Crystal  Symmetry  System  Method  Remark  Result  experiment
Ge₃S₅Se  Cm  +1% (001) biaxial strain  DSH  -  calculated smallest direct gap 1.310 eV  -
ordered Ga₀.₂₅Al₀.₇₅N  P3m1  -  vdW-DF3-opt2  -  calculated smallest direct gap 3.218 eV  Ga0.25Al0.75N (alloy, wurtzite, P63mc): band gap = 5.25 eV (film, 300 K, deep-UV photoluminescence)
wurtzite-derived Zn₂PN₃  -  -  M08-HX  -  calculated smallest direct gap 8.157 eV  -
C₁₅H₁₀O₂  P-1  under 1.5 GPa  HSE06+D3  -  calculated smallest direct gap 2.413 eV  -
Y₂AlN₃  Immm  +1.6% (010) biaxial strain  optB86b-vdW  -  calculated smallest direct gap 1.168 eV  -
CaZn₂PI₃  Pm  -  GW (G0W0@HSE06)  -  calculated smallest direct gap 4.105 eV  -
PbAl₂ZrO₆  P-3m1  (10-10) face, thickness t = 11.9 Å  HSEsol  -  calculated smallest direct gap 3.065 eV  -
PbTe  P6₃mc  -  r2SCAN+rVV10  doubtful: the gap is so narrow that the bands may be crossed or inverted  calculated smallest direct gap 0.130 eV  PbTe (rocksalt, Fm-3m): smallest direct gap = 0.32 eV (300 K, direct)
SrClI  C2/m  -  DSH  -  calculated smallest direct gap 6.775 eV  -
zinc-blende AlAs  -  -  DFT-LDA  -  calculated smallest direct gap 1.974 eV  smallest direct gap = 3.02 eV (zincblende, 300 K, earlier measurement quoted from literature)
CdTe  P4₂/mnm  applied [001]–[110] shear of +2.25%  HSE  -  calculated smallest direct gap 1.611 eV; hole mass (harmonic mean over directions) 0.309 m_e; energy relative to the unstrained cell 0.658 meV/atom; shear stress 0.247 GPa  unstrained CdTe (zincblende, F-43m): hole mass = 0.66 m_e; unstrained CdTe (β, F-43m): band gap = 1.44 eV (300 K)
Be₂SnPbAs₄  I-4  under 2 GPa  HSE12s  -  calculated smallest direct gap 0.856 eV  -
HgBrI  Cmc21  at 4 GPa  DSH  -  calculated smallest direct gap 2.252 eV  HgBrI (alloy, Cmc21) at ambient pressure: band gap = 2.7 eV (approximate absorption edge from UV-vis diffuse reflectance)
Cs₂AgRhF₆  Fm-3m  using the Cs₂KRhF₆ cell parameters  HSE  -  calculated smallest direct gap 3.445 eV  -
ordered Si₀.₅Sn₀.₅  I-4  +0.8% (001) biaxial strain  r²SCAN  -  calculated smallest direct gap 1.057 eV  -
AuZrPO₅  C2/c  -  TM  -  calculated smallest direct gap 2.498 eV  -
CdSiSb₂  -  film with its surfaces parallel to the (110) planes, ca. 9 Å thick, in the ordered crystal's own setting, outermost Sb sites occupied by P  HSE  -  calculated smallest direct gap 1.066 eV  -
B8 MgTe  -  applied [1-100]–[11-20] shear of +3%  rev-vdW-DF2  -  calculated smallest direct gap 1.779 eV  unstrained MgTe (F-43m): band gap = 3.5 eV (quoted in the Experimental column of Table 1)
BeAg₂TiSe₄  I-42m  -  HSE  -  calculated smallest direct gap 1.927 eV  -
Ba₂MgS₂Br₂  I4/mmm  +3.6% (001) biaxial strain  MS-PBEl  -  calculated smallest direct gap 3.418 eV  -
GaSiO₃  P-31m  applied [1-100]–[0001] shear of +2.25%  GW (G0W0@HSE06)  -  calculated smallest direct gap 7.024 eV  -
Li2InGaSe4  I-4  at 4.5 GPa  HSE  -  calculated smallest direct gap 3.132 eV  -
CsSrTlCl6  P312  -  GW (G0W0@HSE06)  -  calculated smallest direct gap 5.547 eV  -
B₄N₃P  Pm  -  HSE  -  calculated smallest direct gap 2.631 eV  -
HfSiO4  I41/amd  +1.5% shear strain between [110] and [001]  RS-DDH  -  calculated smallest direct gap 8.412 eV  -
LiZrRhSn  F-43m  -2.25% biaxial strain in the (001) plane, other dimensions held  TPSSh  -  calculated smallest direct gap 2.290 eV  -
PbBr₃  C2/m  applied [100]–[010] shear of +2.25%  rev-vdW-DF2  -  calculated smallest direct gap 1.787 eV  -
AgGaTe₂O₈  C2/m  using the AgInTe₂O₈ cell parameters  r2SCAN50  -  calculated smallest direct gap 5.742 eV  -
Sn2Ge3SeTe4  R3m  -  B3LYP  -  calculated smallest direct gap 1.347 eV  -
Al₂Si₂O₇  C2/m  -  mBJ  -  calculated smallest direct gap 7.559 eV  -
Na3H2F  I4/mmm  -  GW (G0W0@r2SCAN)  -  calculated smallest direct gap 8.079 eV  -
BaMg₂Si₂O₇  C2/c  uniaxially strained by +2% along [100], zero transverse strain  DD-r2SCANH  -  calculated smallest direct gap 8.608 eV  -